ScTi4N6 (space group Cmcm) by r2SCAN -> ρ × λ (worst axis) 89.8 ×10⁻¹⁶ Ω m²
orthorhombic VTa2Si2Ge (space group Cmmm) by PET-MAD-S 1.6 (machine-learned potential) -> minimum optical phonon frequency ω_min at the Γ point (imaginary modes negative) -46.60 cm^-1
trigonal ScAgP2Se6 (space group P-31c), hole transport by HSE06+SOC -> thermopower at 600 K for a doping level of 1e+18 cm⁻³ 751 μV/K, thermopower at 600 K for a doping level of 1e+19 cm⁻³ 552 μV/K, thermopower at 600 K for a doping level of 1e+20 cm⁻³ 354 μV/K, thermopower at 600 K for a doping level of 1e+21 cm⁻³ 162 μV/K
C9H12N4S (space group P-1) by r²SCAN+SOC -> energy separation of the spin-split valence bands 0.00 meV, linear-in-k valence-band spin-splitting parameter 0.00 eV Å, conduction-band spin splitting 0.00 meV, spin-splitting parameter α of the conduction band 0.00 eV Å
tetragonal FeSe by BEEF-vdW -> cell volume per atom 22.6 Å3/atom; vs observed: volume = 19.66 Å³/atom (295 K, diffraction)
tetragonal Au4Fe(001) surface (space group I4/mmm), d_slab = 9.9 Å by HISS -> magnetic moment 0.69 Bohr magnetons per atom
tetragonal Ir2Ti2La (space group I4/mmm) by HSE06 -> minimum optical phonon frequency ω_min at the Γ point (imaginary modes negative) 95.79 cm^-1
orthorhombic Hg2MgS3 (space group Imm2) by HSE06+SOC -> undoped thermopower at 900 K with ∇T along a -379 μV/K, intrinsic Seebeck coefficient along the b axis at 900 K -748 μV/K, undoped c-axis Seebeck coefficient at 900 K -606 μV/K
Mn3SiC (space group Cmcm) by r2SCAN -> elastic tensor component C44 115 GPa, elastic tensor component C55 110 GPa, elastic tensor component C66 145 GPa
monoclinic USr3N4 (space group P2/c) by r²SCAN shifted to the HSE06 gap -> n(589 nm) at 10° from the a axis 2.57, real part of the refractive index for E ∥ b at 589 nm 2.65, refractive index at 589 nm nearly normal to the ab plane 2.71
LaZn6Ga2 (space group P4/mmm) by r2SCAN -> main component Vzz of the EFG tensor at La 5.17 ×10²¹ V/m², lanthanum electric field gradient (EFG) asymmetry parameter 0.00, absolute value of the nuclear quadrupole coupling constant of lanthanum 25.8 MHz, frequency of the uppermost La NQR line 5.52 MHz, main component Vzz of the EFG tensor at Ga 4.79 ×10²¹ V/m², gallium electric field gradient (EFG) asymmetry parameter 0.00
tetragonal Ag2Nb5 (space group I4/mmm) by PBEsol -> cell volume per atom 17.3 Å3/atom